Calculations on YIn2Hf3C5N in P1 with WC yield a near-Fermi-level density of states (DOS, window half-width ≈ 0.4 eV) of 0.390 states/eV per atom.

With r2SCAN+rVV10, we obtain for orthorhombic AgCsLuSe3 in Cmcm a first-neighbor distance r(Ag–Se) of 2.57 Å, a first-neighbor distance r(Lu–Se) of 2.81 Å and a first-neighbor distance r(Cs–Se) of 3.60 Å.

Calculations on CaCd2P2 in P-3m1 (+2% biaxial strain in the (0001) plane, other dimensions held) with PBEsol (remark: doubtful) yield a static k value of 24.5.

Calculations on monoclinic F5In2Sc in C2/c with r2SCAN yield a formation energy from the elements of -3.01 eV atom⁻¹.

Calculations on gamma-CuMoO4 with r2SCAN yield a Cu 3d electron count per atom (filled states) of 9.2, an occupied Cu 3d band center relative to the valence band maximum of -1.90 eV, a Mo 4d electron count per atom (filled states) of 3.4, an occupied Mo 4d band center relative to the valence band maximum of -5.05 eV, an O 2p electron count per atom (filled states) of 4.8 and an occupied O 2p band center relative to the valence band maximum of -3.56 eV.

With r2SCAN, we obtain for orthorhombic B2Co5Pr2 in Cmcm a Pr 5d electron count per atom (filled states) of 2.6, a DOS-weighted average of E − E_F over occupied Pr 5d states of -2.45 eV, a Co 3d electron count per atom (filled states) of 7.8, a DOS-weighted average of E − E_F over occupied Co 3d states of -1.95 eV, a B 2p electron count per atom (filled states) of 2.6 and a DOS-weighted average of E − E_F over occupied B 2p states of -3.73 eV.

With HSE06, we obtain for orthorhombic AsPrS in Pnma an intrinsic S_aa(300 K) of 38 uV/K, an intrinsic S_aa(600 K) of -7 uV/K, an intrinsic S_aa(900 K) of -70 uV/K, an intrinsic b-axis thermopower at 600 K of -59 uV/K and an intrinsic b-axis thermopower at 900 K of -62 uV/K.

Calculations on Sm2Co7B3 in P6/mmm with r2SCAN yield a volume of 11.8 A^3/atom. When it is measured, the volume is 12.03 Å³/atom (diffraction).

With r2SCAN+rVV10, we obtain for rhombohedral CaCO3(0001) on top of hexagonal MoSe2(0001) a work of separation per unit area of 0.244 J/m2, a d_min (film–substrate) of 2.97 Å and an interface dipole Δ of 0.188 eV.

With r2SCAN+rVV10, we obtain for orthorhombic ordered HgSe0.75S0.25 in Pmn2_1 a DOS at E_F with SOC of 0.001 per eV per atom.

With r2SCAN+rVV10 with HSE06 band edges, we obtain for rhombohedral InSe(0001) on tetragonal Ba4As2O(001) a valence band offset of InSe with respect to Ba4As2O of -0.793 eV and a conduction band offset of InSe with respect to Ba4As2O of -0.801 eV.

With HSE06, we obtain for rhombohedral FeIrO6Tl2 in R-3 a largest sphere-integrated Fe moment magnitude of 4.03 Bohr magnetons.